r²SCAN gives SrMgCuSn2 (I-4m2) an interband contribution to ε_2 at 0.5 eV of 8.6, an interband contribution to ε_2 at 0.75 eV of 11, an interband contribution to ε_2 at 1 eV of 11, an interband contribution to ε_2 at 1.25 eV of 12, an interband contribution to ε_2 at 1.5 eV of 21 and an interband contribution to ε_2 at 2 eV of 15.
r²SCAN gives orthorhombic Mg2GaPN4 (No. 31) an electron density-of-states effective mass of 0.34 m_0, a conduction-band effective DOS at 300 K of 4.9e+18 cm^-3, a CB1–CB2 separation of 1.36 eV, an effective hole mass of 1.8 m_0, a hole density-of-states effective mass of 3.5 m_0 and an effective density of states at the valence band edge at 300 K of 1.7e+20 cm^-3.
SCAN+rVV10 gives α-plumbic oxide an atomic volume of 14 A^3/atom. Experiment gives PbO2 (Pbcn) a volume of 13.49 Å³/atom (diffraction).
r2SCAN+D3(BJ) gives rhombohedral AsP3 (No. 160) (-1.5% (0001) biaxial strain) an atomic volume of 22 A^3/atom.
r²SCAN predicts that AcScHfO5 (Fdd2) has a formation enthalpy of -3.8 eV atom⁻¹.
r2SCAN+U+rVV10 gives tetragonal In4VCl6 (No. 128) an average In Bader charge of 0.77 e, an average V Bader charge of 1.44 e and an average Cl Bader charge of -0.76 e.
r²SCAN gives monoclinic CoNi2 (No. 12) a formation enthalpy of 0.1 eV atom⁻¹.
r²SCAN gives the Mössbauer hyperfine parameters of 121Sb in orthorhombic La2Rh2Sb (No. 71) a Sb isomer shift relative to InSb of 1.76 mm/s, an electric quadrupole interaction parameter eQV_zz for antimony of 7.61 mm/s, a zz component of the Sb electric-field-gradient tensor in its principal axis system of -17.4 ×10²¹ V/m² and an antimony electric field gradient (EFG) asymmetry parameter of 0.02.
r2SCAN+rVV10 gives a PtAs2 (110) [Pa-3]/GeTe (110) [Fm-3m] stack, coincidence cell 2 a W_sep of 1.50 J/m2, a shortest film–substrate distance of 2.48 Å and an interfacial dipole shift of 0.0587 eV.
r²SCAN predicts that orthorhombic Ba3(CN2)2 (No. 71) has a perceptual lightness L* of 64, a color coordinate a* of -2, a b* of 15 and a CIELAB chroma C* of 15.
r2SCAN+rVV10 with HSE06 band edges predicts that Ag2BaGeS4 (100) [I-42m]/PbI2 (0001) [P6_3mc] [4H polytype] has a valence band discontinuity ΔE_v (positive if higher in Ag2BaGeS4) of 1.17 eV and a conduction band discontinuity ΔE_c (positive if higher in Ag2BaGeS4) of 0.595 eV.
r²SCAN predicts that tetragonal Zn2OS (110) (No. 122) (slab thickness = 8.7 Å) has a surface IP of 6.2 eV.
r2SCAN+U+rVV10 gives monoclinic TlPbCoCl5 (No. 15) a conduction-band effective mass of 26.00 m_0.
r2SCAN+rVV10 gives Sr (111) on C-terminated WC (0001) a W_sep of 3.34 J/m2, a min(W_sep, 2γ_metal) of 0.859 J/m2, a θ_c of 0 deg and an equilibrium interfacial distance d_0 of 1.78 Å.
r²SCAN gives tetragonal Os2Al3 (101) (No. 139) (Al termination above Al and Os and, on the other side, Al termination above Os) a mean E_surf of 2.85 J/m2 and a mean direction-averaged surface stress (tensile positive) of 2.4 N/m.
r2SCAN+rVV10 predicts that BiSb4S8 (F-43m) has a R(450 nm) of 41 %, a R(550 nm) of 40 %, a R(633 nm) of 36 % and a R(650 nm) of 35 %.
r²SCAN gives rhombohedral Y2Cu15Al2 (No. 166) a ħω_p of 4.75 eV, an rms electron group velocity at E_F of 5.03 ×10⁵ m/s, a product of electrical resistivity ρ and carrier mean free path λ of 11.8 ×10⁻¹⁶ Ω m², an ω_p,min of 4.61 eV, a largest intraband plasma frequency of 4.81 eV and a resistivity–mean free path product along the best axis of 11.1 ×10⁻¹⁶ Ω m².
HISS predicts that a freestanding sheet of PbZnSeTe (bilayer, 180° twist, Se on top of Te) has a computed band gap of 1.8 eV.
r²SCAN predicts that tetragonal V3W5 (No. 123) has a computed band gap of 0.0 eV.
r2SCAN+U predicts that trigonal SmBiAl2Mo2O12 (No. 147) has a G of 72 GPa and a Young's modulus E of 188 GPa.
r2SCAN+rVV10 predicts that the (102) surface of VS3 (P21/m) (remark: may be polar) has a surface formation energy of 0.4 J/m2.
r2SCAN+U gives monoclinic Pu2Br3F (No. 12) an average Pu Bader charge of 1.55 e, an average Br Bader charge of -0.75 e and an average F Bader charge of -0.85 e.
r²SCAN predicts that cubic Ba2NpAmO6 (No. 225) has a formation enthalpy of -3.2 eV atom⁻¹.
r2SCAN+rVV10 predicts that triclinic Hg6As2ICl2 (No. 2) has a ⟨V_Bader⟩(Hg) of 27.3 Å^3, a ⟨V_Bader⟩(As) of 23.6 Å^3, a ⟨V_Bader⟩(I) of 43.8 Å^3 and a ⟨V_Bader⟩(Cl) of 29.6 Å^3.
r²SCAN gives the Se 3d core level of TlPt2Se3 (P-3m1) (reference: 2H-NbSe2, in space group 194) a binding energy with respect to the top of the valence band of 54.01 eV, a core-level binding energy shift of 0.91 eV, an initial-state core-level shift of 0.79 eV and a BE shift due to core-hole screening of 0.11 eV.
r²SCAN predicts that monoclinic OsSbSe (No. 14) has a number of 5d electrons per osmium atom in filled states of 7.1, an Os 5d-band center vs. VBM (occupied states) of -2.35 eV, a number of 5s electrons per antimony atom in filled states of 1.7, a Sb 5s-band center vs. VBM (occupied states) of -9.28 eV, a number of 5p electrons per antimony atom in filled states of 3.1 and a Sb 5p-band center vs. VBM (occupied states) of -3.23 eV.
HSE06+D3 predicts that triclinic niobium(V) bromide (NbBr5) (No. 2) has a lattice parameter along the a axis of 6.413 Å, a unit-cell parameter b of 7.006 Å, a lattice parameter c of 9.537 Å, an interaxial angle alpha of 108.85 deg, a β of 90.96 deg and a lattice angle γ of 116.05 deg.
r²SCAN gives B1 strontium monosulfide a low-frequency dielectric constant of 10. In the lab, it shows a static permittivity of 9.4.
r2SCAN+rVV10 with HSE06 band edges gives Sn (110) [I4_1/amd] on LiF (100) [Fm-3m] (remark: this method failed a lab check: a barrier's change between two metals on one substrate) an E_c − E_F at the interface of 6.76 eV and an E_F − E_v at the interface of 5.09 eV.
HSE06 predicts that orthorhombic cobalt digermanide (CoGe2) (No. 64) has a DOS near E_F (about ±0.4 eV) of 0.261 states/eV per atom.
r2SCAN+rVV10 with HSE06 band edges gives Cu (111) [Fm-3m] on La3TaO7 (001) [Cmcm], coincidence cell 2 (remark: this method failed a lab check: a barrier's change between two metals on one substrate) an E_c − E_F at the interface of 1.71 eV and an E_F − E_v at the interface of 3.22 eV.
r2SCAN+U predicts that C-type dicerium trioxide has a C11 of 171 GPa, a C12 of 97.0 GPa and a C44 of 51.0 GPa.